{"compound": "Zr2B3", "space_group": "Cmcm, #63", "method": "r2SCAN", "shear modulus [GPa]": 186, "Young's modulus [GPa]": 431, "Poisson ratio": 0.16, "density [g/cm³]": 6.17, "hydrostatic bulk modulus [GPa]": 208, "universal anisotropy index": 0.10}
{"compound": "C8H20AlNO", "space_group": "P-1, #2", "method": "r2SCAN+rVV10", "shear modulus [GPa]": 5.5, "Young's modulus [GPa]": 14.2, "Poisson ratio": 0.28, "density [g/cm³]": 1.14, "hydrostatic bulk modulus [GPa]": 10.5, "universal anisotropy index": 1.8}
{"compound": "Ta5C4N", "space_group": "R-3m, #166", "method": "r2SCAN", "shear modulus [GPa]": 202, "Young's modulus [GPa]": 505}
{"compound": "ScTi9N9", "space_group": "P-1", "method": "r2SCAN", "shear modulus [GPa]": 171, "Young's modulus [GPa]": 421}
{"compound": "InCo2Ti3", "space_group": "P4/mmm, #123", "method": "r2SCAN", "shear modulus [GPa]": 71.3, "Young's modulus [GPa]": 181, "Poisson ratio": 0.27, "density [g/cm³]": 6.83, "hydrostatic bulk modulus [GPa]": 130, "universal anisotropy index": 0.25}
{"compound": "2H-GaAgO2", "method": "r2SCAN", "shear modulus [GPa]": 48.9, "Young's modulus [GPa]": 133, "Poisson ratio": 0.36, "density [g/cm³]": 7.27, "hydrostatic bulk modulus [GPa]": 157, "universal anisotropy index": 7.3, "observed": "GaAgO2 (3-layer polytype, R-3m): bulk modulus = 169 GPa (powder, synchrotron XRD to 9.7 GPa)"}
{"compound": "cubic TiBaO3", "method": "r2SCAN", "shear modulus [GPa]": 119, "Young's modulus [GPa]": 293, "Poisson ratio": 0.23, "density [g/cm³]": 6.08, "hydrostatic bulk modulus [GPa]": 181, "universal anisotropy index": 0.09, "observed": "Young's modulus = 120 GPa (cubic, ceramic, above Tc), density = 6.02 g/cm³ (cubic), bulk modulus = 200 GPa (cubic perovskite); TiBaO3 (P4mm): shear modulus = 37 GPa (298 K); TiBaO3 (tetragonal, P4mm): Poisson's ratio = 0.332 (polycrystal, 293 K, isotropic average from single-crystal data)"}
{"compound": "Sn2IrLa4", "space_group": "C2/m, #12", "method": "r2SCAN", "shear modulus [GPa]": 23.8, "Young's modulus [GPa]": 62.4, "Poisson ratio": 0.31, "density [g/cm³]": 7.46, "hydrostatic bulk modulus [GPa]": 53.6, "universal anisotropy index": 0.24}